Simulation summary

At the r2SCAN level, Ti3VZn2 (P4/mmm) shows a K<sub>0</sub> of 119 GPa.
According to r2SCAN, TiFe<sub>4</sub>Ni<sub>15</sub> (P4/mmm, no. 123) has a K<sub>0</sub> of 212 GPa.
At the r2SCAN level, Ca2AuN (Cmcm) shows a K<sub>0</sub> of 65 GPa.
At the r2SCAN+rVV10 level, Hf<sub>2</sub>AlN MAX phase shows a K<sub>0</sub> of 169 GPa.
At the r2SCAN level, Nb<sub>2</sub>MoO<sub>8</sub> (P1, no. 1) shows a K<sub>0</sub> of 140 GPa.
According to r2SCAN, HfTiAs<sub>2</sub> (P-3m1, no. 164) has a K<sub>0</sub> of 129 GPa.
At the r2SCAN+rVV10 level, Ce<sub>3</sub>Pt<sub>3</sub>Sb<sub>4</sub> (I-43d, no. 220) shows a K<sub>0</sub> of 109 GPa.
According to r2SCAN, KLiTiF6 (Pnma) has a K<sub>0</sub> of 39 GPa.
According to r2SCAN, NaCaBiMoO₆ (P2₁) has a K<sub>0</sub> of 37 GPa.
According to HSE06, Na<sub>2</sub>YAgBr<sub>6</sub> (R3, no. 146) has a K<sub>0</sub> of 12 GPa.
At the r2SCAN level, Cs3AuGe4 (Pmmn) shows a K<sub>0</sub> of 18 GPa.
According to r2SCAN, MgAlTiS4 (Imma) has a K<sub>0</sub> of 84 GPa.
At the r2SCAN level, TiRu<sub>3</sub>P<sub>2</sub> (Pmc2<sub>1</sub>, no. 26) shows a K<sub>0</sub> of 244 GPa.
At the r2SCAN level, Mn<sub>4</sub>CoNi<sub>3</sub>Ge<sub>4</sub> (Pm, no. 6) shows a K<sub>0</sub> of 118 GPa.
According to r2SCAN, Cs<sub>3</sub>CuMgSF<sub>4</sub> (P2<sub>1</sub>/m, no. 11) has a K<sub>0</sub> of 13 GPa.
According to r2SCAN, ZnIn<sub>5</sub>S<sub>8</sub> (F-43m, no. 216) has a K<sub>0</sub> of 69 GPa.
According to r2SCAN+rVV10, Er₆IrI₁₀ (P1̄) has a K<sub>0</sub> of 23 GPa.
According to r2SCAN, Ti5Co6Ga (Immm) has a K<sub>0</sub> of 167 GPa.
According to r2SCAN, ZrCuGe (Pnma, no. 62) has a K<sub>0</sub> of 146 GPa.
At the r2SCAN level, K<sub>3</sub>(HF)<sub>2</sub>(HSO<sub>4</sub>)(SO<sub>4</sub>) (C2, no. 5) shows a K<sub>0</sub> of 24 GPa.
According to r2SCAN, La<sub>3</sub>YSn<sub>4</sub> (Cm, no. 8) has a K<sub>0</sub> of 61 GPa.
At the r2SCAN level, Y<sub>2</sub>Zn<sub>5</sub>Al<sub>3</sub> (Ibam, no. 72) shows a K<sub>0</sub> of 85 GPa.
According to r2SCAN, BaVO<sub>2</sub>(AsO<sub>4</sub>) (P2<sub>1</sub>/c, no. 14) has a K<sub>0</sub> of 64 GPa.
According to r2SCAN, Ta2FeB2 (P4/mbm) has a K<sub>0</sub> of 272 GPa.
At the r2SCAN level, rock-salt gadolinium monosulfide shows a K<sub>0</sub> of 94 GPa. In experiments on it, the bulk modulus is 120 GPa.
At the PET-MAD-S 1.6 (machine-learned potential) level, NbTiSi<sub>2</sub> (Amm2, no. 38) shows a K<sub>0</sub> of 166 GPa.
At the r2SCAN level, FeNi<sub>3</sub> (I4/mmm, no. 139) shows a K<sub>0</sub> of 210 GPa.
At the r2SCAN+rVV10 level, Cs<sub>2</sub>MgSe<sub>2</sub> (Ibam, no. 72) shows a K<sub>0</sub> of 22 GPa.
According to r2SCAN, Y2NiIn8 (P4/mmm) has a K<sub>0</sub> of 68 GPa.
At the PET-MAD-S 1.6+D3(BJ) (machine-learned potential) level, In<sub>5</sub>Ga<sub>3</sub>Se<sub>7</sub>S (P3m1, no. 156) shows a K<sub>0</sub> of 31 GPa.
According to r2SCAN, Pd<sub>3</sub>Pt<sub>6</sub>Ag (P-3m1, no. 164) has a K<sub>0</sub> of 218 GPa.
According to r2SCAN+rVV10, C<sub>4</sub>H<sub>6</sub>CuO<sub>6</sub> (P2<sub>1</sub>/c, no. 14) has a K<sub>0</sub> of 18 GPa.